DFT results

ordered HfSe1.5Te0.5 in C2/m, #12 | r²SCAN+D3(BJ) | unit cell dimension a: 26.56 angstrom | unit-cell parameter b: 3.797 angstrom | c-axis lattice parameter: 6.585 angstrom
LAO (LaAlO3), migration of the Na interstitial, rhombohedral, charge state +1 | RPA+ on HSE06's orbitals (remark: this method missed its lab check) | E_m (3D): 1.21 eV
RhNiSb6 in C2/m, #12 | r²SCAN+rVV10 | ρλ figure of merit along the worst transport axis: 42.6 ×10⁻¹⁶ Ω m²
α-germanium monotelluride in R3m, #160, interstitial N atom, at the allowed chemical potentials that minimize its formation energy | r²SCAN+rVV10 with HSE06 band edges | E_form at the VBM (q = 0): 3.19 eV | E_form at the VBM (q = -3): 3.75 eV
copper(I) dichromate (Cu2Cr2O7) in Fdd2, #43 | r²SCAN+U | volume: 12 Å^3/atom
Cu2Sc2Si3 in Cmcm, #63 | r2SCAN | Cu-site V_zz: -1.72 ×10²¹ V/m² | Cu quadrupolar asymmetry parameter η_Q: 0.48 | Cu quadrupolar coupling constant C_Q (absolute value): 9.15 MHz | max. NQR freq. (Cu): 4.75 MHz
Sn3Yb in Pm-3m, #221 | PBEsol | heat of formation: -0.5 eV atom⁻¹ [measured: formation enthalpy = -42.1 kcal/mol (AuCu3 type)]
Gd4O4Se3 in Amm2, #38 | HSE06 | calculated VBM–CBM gap: 2.0 eV [measured: Gd4O4Se3 (C2/m): band gap = 1.46 eV (powder, diffuse reflectance)]
NbB2 on diamond(001) | r²SCAN with HSE06 band edges (remark: this method failed its lab check) | n-type barrier height: 4.26 eV | p-type barrier height: 1.04 eV
ordered Sc0.8In0.2N in I4/m, #87 | r2SCAN | harmonic mean of the directional hole effective masses: 0.452 m_0
AlCdAsSe in R3m, #160, Dy on the Cd site | r²SCAN+rVV10 with HSE06 band edges (remark: 4f levels left out) | transition level ε(+/0) measured from the VBM: 1.99 eV | transition level ε(+/0) measured down from the CBM: 0.02 eV
NaCl·2H2O in P21/c | r²SCAN+rVV10 | band gap pressure coefficient: 161 meV/GPa | calculated band gap volume deformation potential: -3.62 eV | calculated rate of change of the minimum vertical gap with the natural logarithm of volume: -3.62 eV | bulk modulus of elasticity: 22.4 GPa
BeZn3S4 in I-42m, #121, Zn interstitial | HSE06 (remark: further charges may be stable) | transition level ε(2+/0) measured from the VBM: 2.70 eV | transition level ε(2+/0) measured down from the CBM: 1.30 eV | transition level ε(0/2-) measured from the VBM: 3.56 eV | transition level ε(0/2-) measured down from the CBM: 0.44 eV
Al2ScF9 in P-3m1, #164, electrons | HSE06 + spin-orbit coupling (remark: The electrons are so heavy that they may hop rather than move in bands, which the calculation assumes) | Seebeck coefficient (1e+18 cm⁻³ doping, 300 K): -879 μV K⁻¹ | Seebeck coefficient (1e+19 cm⁻³ doping, 300 K): -680 μV K⁻¹ | Seebeck coefficient (1e+20 cm⁻³ doping, 300 K): -482 μV K⁻¹ | Seebeck coefficient (1e+21 cm⁻³ doping, 300 K): -283 μV K⁻¹
C14H28Co3N6O20P4 in P-1, #2 | r²SCAN+rVV10 | Pugh ratio (K/G): 1.97 | longitudinal wave speed c_L: 4.63 km s⁻¹ | shear wave velocity: 2.54 km s⁻¹ | Debye-averaged speed of sound: 2.84 km s⁻¹ | Debye temp.: 406 K | amorphous limit of the lattice thermal conductivity: 1.2 W/mK
La2Te in Cmcm, #63 | r²SCAN+rVV10 | R(450 nm): 28 % | R(550 nm): 55 % | R(633 nm): 59 % | R(650 nm): 59 %
MnAgF4 in P2_1/c, #14 | r²SCAN+U | Curie temperature: 20 K | mean-field ordering temperature: 34 K | Θ_CW: 34 K | magnon bandwidth W: 8.5 meV | spin-wave stiffness constant D: 8.5 meV Å² | magnetic exchange stiffness (A_ex): 0.17 pJ/m
V3CrMg2S8 in R-3m, #166 | r2SCAN | electron eff. mass (ab plane): 2.1 m_0 | effective mass of electrons along the crystallographic c axis: 12 m_0
Y2ZnBi4 in P-4m2 | r²SCAN+rVV10 | mean ε2 over 800–2500 nm (interband only, no Drude term): 21
Mo3GaNaO8(10-10) slab in P6_3mc, #186 | r²SCAN+U | surface energy per unit area: 1.2 J/m²
CdNbNi2 in P4/mmm, on the lattice of CdNbPt2 | r2SCAN | DOS near E_F (about ±0.2 eV): 0.773 states/eV per atom
TaSbF10 in P-1, #2 | r²SCAN+rVV10 | second-order elastic constant C11: 53.5 GPa | second-order elastic constant C12: 13.2 GPa | second-order elastic constant C13: 3.4 GPa | second-order elastic constant C22: 36.6 GPa | second-order elastic constant C23: 5.8 GPa | second-order elastic constant C33: 26.1 GPa
Cr4GaAgSe8 in F-43m, #216, at T = 300 K | r2SCAN | force from third-order IFCs as % of that from second-order IFCs at classical thermal displacements: 17 | 4ph percentage of the scattering rate of heat-carrying modes: 6 | coherences' conductivity κ_C as a percentage of total lattice thermal conductivity: 4
NaLiNbBr6 in P-31c | HSE06 | calculated smallest direct gap: 1.28 eV
OsReBaB2 in I-4m2, #119 | r2SCAN | density: 9.50 g cm⁻³ | energy relative to the most stable decomposition products: 99 meV atom⁻¹ | atomization energy per atom: 6.20 eV atom⁻¹ | electronic DOS g(E_F): 0.45 per eV per atom
rock-salt yttrium monophosphide in Fm-3m, #225 | r2SCAN | Y–P nearest-neighbor distance: 2.84 angstrom
Zn7Nb in Fm-3m, #225 | r2SCAN (remark: metallic, and in good metals electrons carry most of the heat) | Pugh ratio (K/G): 3.05 | longitudinal wave speed c_L: 4.48 km s⁻¹ | shear wave velocity: 2.14 km s⁻¹ | Debye-averaged speed of sound: 2.41 km s⁻¹ | Debye temp.: 292 K | amorphous limit of the lattice thermal conductivity: 0.81 W/mK
Zn2Rh3Ge in P-3m1, #164 | r2SCAN | unscreened intraband plasma energy: 4.50 eV | smallest principal value of unscreened ħω_p: 3.27 eV | energy of the lowest plasmon mode: 19.28 eV | solar absorptance α_s (opaque): 46 % | T_vis of a 10 nm film: 24 % | width of the hyperbolic region: 0.00 eV
Hf2ZrCoCu2Al3 in Amm2, (010) surface, 11.1 Å film | HSE06 (remark: doubtful: it includes the strain energy of another functional's geometry) | surface energy per unit area: 2.0 J/m²
CdAl4P4Te in R3m, +1% uniaxial strain along [11-20] | r2SCAN | volume: 23 Å^3/atom
chalcopyrite silver gallium telluride, Ag monovacancy, at the allowed chemical potentials that minimize its formation energy | r²SCAN+rVV10 with HSE06 band edges | E_form at the VBM (q = 0): 0.46 eV | E_form at the VBM (q = -1): 0.49 eV
Pd2Al in Pnma, neutral Al vacancy, Al-rich | r2SCAN | unrelaxed formation energy E_f: 3.06 eV | Δμ_tot: 0.0 Bohr magnetons